Computed values

BaRuSbO6 (P312, trigonal) by r2SCAN meta-GGA => hole mass (in the ab plane) 7.3 m_e, hole mass (along c) 18 m_e
scheelite-type CaZnF4 by r2SCAN meta-GGA => electron mass (in the ab plane) 0.57 m_e, electron mass (along c) 0.60 m_e
Ca2Ir2InAl3 (Cm, monoclinic) by r2SCAN meta-GGA => plasma frequency 4.42 eV, rms Fermi velocity 5.81 ×10⁵ m/s, resistivity times mean free path 15.5 ×10⁻¹⁶ Ω m², lowest plasma frequency 2.47 eV, highest plasma frequency 5.18 eV, resistivity times mean free path along best axis 11.7 ×10⁻¹⁶ Ω m²
CeB12H12 (P31c, trigonal) by r2SCAN meta-GGA => theoretical least direct gap 0.19 eV
Zr2Sn3S5Se5 (Cm, monoclinic) by PET-OMat-S (machine-learned potential) (remark: doubtful: it includes the strain energy of another functional's geometry) => formation energy -0.74 eV/atom
Pa2BeB10 (Pbam, orthorhombic) by r2SCAN meta-GGA => interband ε2 (3 eV) 21, interband ε2 (5 eV) 10
LaPt3Ge2 (P63/mmc, hexagonal) by r2SCAN meta-GGA => absorption of a small sphere in water (400 to 700 nm) 20 μm²/μm³, absorption of a small sphere in water (700 to 1350 nm) 5.6 μm²/μm³
ScAlV2O6 (P1, triclinic) by r²SCAN+U => quadrupole coupling size (Al) 2.11 MHz, highest NQR line (Al) 0.614 MHz
BaYb2NiO5 (Immm, orthorhombic) by r2SCAN meta-GGA (remark: doubtful: the pseudopotential, basis or grid may have caused an error) => volume 13.1 Å³/atom; vs observed: volume = 13.11 Å³/atom (diffraction)
Zr2TiWSi4 (Pm, monoclinic), +1.5% biaxial strain in the (001) plane by r2SCAN meta-GGA => volume 16.2 Å³/atom
Mg2RuGe (P63/mmc) by r2SCAN meta-GGA => nearest neighbours (Ru–Ge) 2.46 Å, nearest neighbours (Mg–Mg) 2.86 Å
Sr3Cu2Sc2O5S2 (I4/mmm, tetragonal), holes in the valence band by HSE06 + SOC => Seebeck coefficient at 600 K (doping 1e+18 per cm³) 681 μV/K, Seebeck coefficient at 600 K (doping 1e+19 per cm³) 482 μV/K, Seebeck coefficient at 600 K (doping 1e+20 per cm³) 284 μV/K, Seebeck coefficient at 600 K (doping 1e+21 per cm³) 93 μV/K
C8H15F6N2P (P21/m) by r²SCAN+rVV10 => electron density of states mass 7.7 m_e, effective density of conduction states at 300 K 5.3e+20 per cm³, distance to the next conduction band 0.00 eV, hole mass 29 m_e, hole density of states mass 14 m_e, effective density of valence states at 300 K 1.3e+21 per cm³
tetragonal Ti5Si4(101) grown on cubic Li3Sb(110) by r²SCAN+rVV10 => shortest distance across 2.41 Å, interface dipole 1.04 eV
La5Sb2Te (P4/mmm, tetragonal) by r2SCAN meta-GGA => shear modulus 28 GPa, Young's modulus 72 GPa
CoPuF6 (R-3) by HSE06 hybrid DFT => sizes of the largest moments within atomic spheres (Pu) 3.55 μB, sizes of the largest moments within atomic spheres (Co) 2.67 μB
In2AsP(110)–Nb interface by r²SCAN with HSE06 band edges (remark: this method failed a lab check: a barrier's change between two contacts on one III–V crystal; this method failed a lab check: a barrier's change between two nitrides or other such compounds on Si or Ge) => electron barrier 0.02 eV, hole barrier 0.73 eV
K2Nb3O5Cl7 (C2/c, monoclinic) by r2SCAN meta-GGA => mean on site force constant (K) 14 N/m, mean on site force constant (Nb) 469 N/m, mean on site force constant (O) 231 N/m, mean on site force constant (Cl) 74 N/m
Ba3ScIn4 (P4/mmm) by r2SCAN meta-GGA => absorption of a small sphere in water (400 to 700 nm) 26 μm²/μm³, absorption of a small sphere in water (700 to 1350 nm) 6.6 μm²/μm³
Ag2Al2Te3Se (C2) by r²SCAN+rVV10 => percent change of axes for 1 percent of volume (a) 0.36, percent change of axes for 1 percent of volume (b) 0.30, percent change of axes for 1 percent of volume (c) 0.33
Tl2Ni(H2P2O7)2·2H2O (P-1, triclinic) by r²SCAN+U+rVV10 => elastic constant (C44) 13.7 GPa, elastic constant (C55) 6.0 GPa, elastic constant (C66) 10.2 GPa, elastic constant (C14) -0.3 GPa, elastic constant (C15) 4.3 GPa, elastic constant (C16) 7.6 GPa
cassiterite (tin(IV) oxide), Zn_Sn by HSE06 hybrid DFT (remark: the host may rearrange around Zn_Sn(+2); shallow levels aren't counted) => highest stable charge 2 e
Mn2Ga2S5 (P-3m1, trigonal), at 300 K by r²SCAN+rVV10 => median speed (heat carriers along the best direction) 2.2 km/s, median lifetime (heat carriers along the best direction) 8.2 ps
ScZr2Ge6 (P6/mmm, hexagonal) by DFT (PBEsol) => volume 18.6 Å³/atom
orthorhombic CaZrO3(100) deposited on orthorhombic InBr(110) by r²SCAN+rVV10 with HSE06 band edges => valence offset (film less substrate) -3.36 eV, conduction offset (film less substrate) 0.970 eV
EuPdIn2 (Cmcm, orthorhombic) by r2SCAN meta-GGA => elastic constant (C11) 108 GPa, elastic constant (C12) 47.9 GPa, elastic constant (C13) 61.7 GPa, elastic constant (C22) 81.7 GPa, elastic constant (C23) 40.4 GPa, elastic constant (C33) 90.7 GPa
Sr5P8 (C2/m), O on P's site, site 4i at 0.29 0 0.74 by r²SCAN+rVV10 with HSE06 band edges => emission width at 300 K (electron capture at charge 0) 0.38 eV
MnSc3Se6 (R3, rhombohedral) by r2SCAN meta-GGA (remark: metallic, and in good metals electrons carry most of the heat) => bulk over shear modulus 5.82, longitudinal sound speed 4.19 km/s, transverse sound speed 1.57 km/s, mean sound speed 1.78 km/s, Debye temperature 185 K, minimum lattice thermal conductivity 0.50 W/(m K)
Ta2NbW8 (C2/m, monoclinic) by r2SCAN meta-GGA => elastic constant (C11) 476 GPa, elastic constant (C12) 184 GPa, elastic constant (C13) 191 GPa, elastic constant (C22) 481 GPa, elastic constant (C23) 188 GPa, elastic constant (C33) 467 GPa
Zr2O (P63/mmc, hexagonal) by r2SCAN meta-GGA => mean surface energy of the equilibrium shape 1.43 J/m², share of the equilibrium shape on its main form of face 37 %, flatness of the equilibrium shape 1.75, elongation of the equilibrium shape 1, sphericity of the equilibrium shape 0.89, formation energy of a 5 nm particle -1.563 eV per atom
RbK2Gd(PO4)2 (P-3m1, trigonal) by r2SCAN meta-GGA => net magnetic moment 0.50 μB/atom
fcc Pt(111) grown on hexagonal Pm(0001), lattice match 2 by r²SCAN+rVV10 => work of separation 4.66 J/m², shortest distance across 2.66 Å, contact potential 2.48 eV